DFT results

Formula & Symmetry & Case & Method & Remark & Result & experiment \\
\hline
KPb2UCl8 & P2/m & - & r2SCAN+U & - & total magnetic moment per atom 0.25 Bohr magnetons per atom & - \\
Ag2GaBSe4 & #82 & - & r2SCAN & - & longitudinal piezoelectric e constant maximised over direction 0.33 C m⁻²; unsigned hydrostatic piezo coefficient d_h 0.0 pC/N & - \\
Y3CoAl3Sn2 & #189 & - & r2SCAN & - & electric field gradient (EFG) V_zz at yttrium nuclei 1.35 ×10²¹ V/m²; η of the EFG at Y 0.39; electric field gradient (EFG) V_zz at cobalt nuclei 5.04 ×10²¹ V/m²; η of the EFG at Co 0.00; magnitude of C_Q(Co) 51.2 MHz; max. NQR freq. (Co) 11.0 MHz & - \\
Mo4B & #125 & - & r2SCAN & - & E_form 0.09 eV per atom & - \\
CoMnTe (111) surface & #216 & - & r2SCAN & - & surface formation energy 1.07 J m-2 & - \\
Ni2MnSnO6 & R3 & - & r2SCAN+U & - & O c-axis RMS displacement at 298 K 0.071 Å; rms vibrational amplitude of oxygen in a direction perpendicular to c at 298 K 0.066 Å & - \\
Na2MnGeCl6 & #146 & - & r2SCAN+U & - & effective mass of electrons 2.00 m_e & - \\
C5H9NO6S & P-1 & - & r2SCAN+rVV10 & - & first-neighbor distance r(H–O) 1.02 Å; first-neighbor distance r(H–N) 1.03 Å; first-neighbor distance r(C–H) 1.09 Å; first-neighbor distance r(C–O) 1.22 Å; first-neighbor distance r(H–S) 1.35 Å & - \\
BN (boron nitride) & No. 216 & boron-vacancy-assisted migration of boron-site zinc, zinc-blende, q=-4 & r2SCAN & The guest and the vacancy have formal charges of one sign, so they may repel, and be kept together only by the definition & migration energy (E_m) for three-dimensional transport 3.28 eV; highest solute-jump saddle-point energy E_sp 1.41 eV & - \\
Y4GeP3 & #221 & - & r2SCAN & - & mean energy of the filled phosphorus 3p states measured from the Fermi level -1.90 eV & - \\
VW & #221 & - & r2SCAN & - & DOS at the Fermi level (SOC included) 0.85 per eV per atom; cohesive energy per atom with spin-orbit coupling (SOC) 6.19 eV per atom & - \\
Zr2TiSe3Te3 & #8 & two-dimensional (2D) nanosheet, 2 monolayers & r2SCAN+D3(BJ) & - & DOS within ~0.2 eV of E_F 0.203 states/eV per atom & - \\
Ag3NbTe2Se2 & #35 & - & r2SCAN & - & powder d_eff 8.73 pm/V; maximum SHG coefficient d for parallel pump and harmonic polarizations 13.6 pm/V; nonlinear optical Miller delta δ_M 0.056 pm/V & - \\
LaTaOF6 & #4 & - & r2SCAN & - & shear elastic modulus 23 GPa; modulus of elasticity in tension 59 GPa & - \\
kermesite (antimony oxysulfide) & - & conduction electrons & r2SCAN + spin-orbit coupling & - & thermopower at 600 K for a doping level of 1e+18 cm⁻³ -602 uV/K; thermopower at 600 K for a doping level of 1e+19 cm⁻³ -404 uV/K; thermopower at 600 K for a doping level of 1e+20 cm⁻³ -209 uV/K; thermopower at 600 K for a doping level of 1e+21 cm⁻³ -27 uV/K & - \\
Sr2NiPt3Sb4 & P-4m2 & - & r2SCAN & - & width of the hyperbolic region 0.00 eV; mean ε2 over 800–2500 nm (interband only, no Drude term) 28 & - \\
BiAuF6 & #92 & - & HSE06 & - & calculated bandgap energy 2.97 eV & - \\
Pd2Zn3 & R-3m & - & r2SCAN & - & Fermi-level DOS projected onto Pd 4d orbitals (per eV per Pd atom) 0.11; Fermi-level DOS projected onto Zn 3d orbitals (per eV per Zn atom) 0.005 & - \\
Cu2GeSSe2 & #36 & - & HSE06 & - & volume 20.7 Å3/atom & - \\
CrTi3S6 & #163 & - & r2SCAN & - & n(Cr 3d) per atom summed over filled states 4.8; mean energy of the filled chromium 3d states measured from the Fermi level -2.71 eV; n(Ti 3d) per atom summed over filled states 2.8; mean energy of the filled titanium 3d states measured from the Fermi level -3.26 eV; n(S 3p) per atom summed over filled states 4.6; mean energy of the filled sulfur 3p states measured from the Fermi level -4.08 eV & - \\
cobalt tantalate (CoTa2O6) & #136 & - & PBEsol & - & a 4.750 Å; cell length c 8.996 Å & a = 4.738, c = 9.176 Å (295 K, neutron powder diffraction) \\
ordered CsPbICl1.5Br0.5 & #38 & - & PET-OMat-S (machine-learned potential) & - & min. optical phonon freq. at Γ (imag. as negative) 10.61 cm⁻¹ & - \\
FeRu2(CO)6Cl6·8H2O & P-1 & - & r2SCAN+U+rVV10 shifted to the HSE06 gap & - & refractive index at 34° from [001] at a wavelength of 589 nm 1.78; refractive index for 589 nm light polarised at an angle of 21° to the b-axis 1.81; real part of the refractive index at 589 nm with the electric field 49° off the a axis 1.85 & - \\
Cmcm ScGe(010) on Pnma CaTiO3(010) & - & - & r2SCAN+rVV10 & - & minimum distance across the interface d_min 2.11 Å; interface dipole potential -1.13 eV & - \\